V4Zn2O (P4/mmm, tetragonal), without spin polarization by r2SCAN meta-GGA => volume 12.3 Å³ per atom
AcFeO2 (R-3m, rhombohedral) by r2SCAN+U => density ρ 6.62 g cm⁻³
Ir2P (Fm-3m, cubic) by r2SCAN meta-GGA => electron-phonon resistivity at 300 K 3.8 uOhm cm
Li2TiCl6 (P-31m, trigonal) by r2SCAN+rVV10 => density ρ 2.54 g cm⁻³, energy relative to competing phases 39 meV per atom, cohesive energy E_c 3.74 eV atom⁻¹
TiRu2Al (P4/mmm, tetragonal) by SevenNet-0 (machine-learned potential) => volume 14.0 Å³ per atom
K2S3 (Cmc21) by HSE06@PBE => calculated E_gap 2.30 eV
SrMgIn2O5 (Cmcm, orthorhombic) by r2SCAN meta-GGA => volume 12.6 Å³ per atom
CoGaCrO4 (Imma) by r2SCAN meta-GGA => density ρ 5.62 g cm⁻³, energy relative to competing phases 5 meV per atom, cohesive energy E_c 5.18 eV atom⁻¹
SrC4O4 (I4/mcm, tetragonal) by r2SCAN meta-GGA => density ρ 2.97 g cm⁻³, energy relative to competing phases 332 meV per atom, cohesive energy E_c 6.11 eV atom⁻¹
B2 MgAu (Pm-3m, cubic) by DFT (PBEsol) => volume 17.3 Å³ per atom [experimental value: volume 17.48 Å³/atom (diffraction)]
TiO2 (Pmmn, orthorhombic) by r2SCAN+D4 (remark: without LO-TO splitting) => top zone-centre optical mode 717 1/cm [experimental value: TiO2 (rutile, P42/mnm): highest zone-centre phonon 826 cm⁻¹ (Raman)]
B3O4F (Pca21) by DD-r2SCANH => minimum direct energy gap less the fundamental gap with the dielectric-dependent hybrid DD-r²SCANH 0.22 eV
Sn4S5Se3 (P3m1), neutral Se-on-Sn antisite (site 2 of 4), 36-atom cell by HSE06 hybrid DFT => calculated largest energy gap near the Fermi level 1.283 eV, calculated energy gap between occupied and unoccupied states 1.283 eV [experimental value: undoped SnS1.25Se0.75 (alloy, P-3m1): optical gap 1.71 eV (300 K, piezoreflectance)]
Cs2TlBiF6 (Fm-3m, cubic) by r2SCAN meta-GGA => calculated E_gap 3.31 eV
rock-salt CaSe (Fm-3m), at 1.5 GPa by DFT (PBEsol) => calculated smallest direct gap 2.796 eV [experimental value: CaSe (Fm-3m) at ambient pressure: smallest direct gap 4.9 eV (at an unstated temperature)]
zinc-blende InP (F-43m, cubic), -0.75% (001) biaxial strain by GW (G0W0 from LDA) => calculated smallest direct gap 1.250 eV [experimental value: unstrained InP (cubic (-43m), F-43m): band gap 1.35 eV]
CeRuPb (P4/nmm, tetragonal) by r2SCAN meta-GGA => density ρ 10.20 g cm⁻³, energy relative to competing phases 25 meV per atom, cohesive energy E_c 4.86 eV atom⁻¹, DOS at E_F 0.49 per eV per atom
LiAuI4 (P21/c, monoclinic) by r2SCAN+rVV10 => density ρ 5.93 g cm⁻³, energy relative to competing phases -16 meV per atom, cohesive energy E_c 2.38 eV atom⁻¹
Li4MoO5 (P-1, triclinic) by r2SCAN+U => heat of formation -2.25 eV atom⁻¹
ScAlCl6 (R3, rhombohedral) by HSE06 hybrid DFT => calculated E_gap 5.28 eV
CrV4O6 (P1, triclinic) by r2SCAN+U => energy relative to competing phases 38 meV per atom
Cs2NiI4 (P4/mmm, tetragonal) by HSE06 hybrid DFT => calculated E_gap 2.00 eV
half-Heusler ScNiSb (F-43m, cubic), -1.2% [001] uniaxial strain by DFT-LDA => energy relative to the unstrained structure 1.673 meV per atom, σ (uniaxial, tension positive) -2.543 GPa
BaIn2Te4 (I422, tetragonal) by r2SCAN+rVV10 => heat of formation -0.95 eV atom⁻¹
Zr7NbGa4 (P-3m1, trigonal) by DFT (PBEsol) => heat of formation -0.48 eV atom⁻¹
Rb2GeIBr3 (Cm, monoclinic) by r2SCAN+rVV10 => total magnetic moment per atom 0.00 μ_B/atom
TiTaAg2 (P-6m2, hexagonal) by r2SCAN meta-GGA => density ρ 10.70 g cm⁻³, average nearest-neighbor distance ⟨d_NN⟩ 2.839 Å, lattice parameter along the a axis 2.839 Å, c lattice constant 9.887 Å, ⟨d_NN⟩ (Ag site, 12-fold coordination) 2.902 Å
BaCrTe2 (Cmcm, orthorhombic) by r2SCAN+rVV10 => calculated minimum direct band gap 1.24 eV
L12 HfAl3 by PET-OMAD-S (machine-learned potential) (remark: without LO-TO splitting) => top zone-centre optical mode 305 1/cm
tetragonal CaC2, pressure: 20 GPa by DFT (PBEsol) => calculated smallest direct gap 1.685 eV
HfMn3Rh4 (P4/mmm) by r2SCAN meta-GGA => density ρ 10.58 g cm⁻³, energy relative to competing phases 8 meV per atom, cohesive energy E_c 5.38 eV atom⁻¹, DOS at E_F 0.42 per eV per atom
Ca2In (Pnma, orthorhombic) by r2SCAN+rVV10 => calculated E_gap 0.00 eV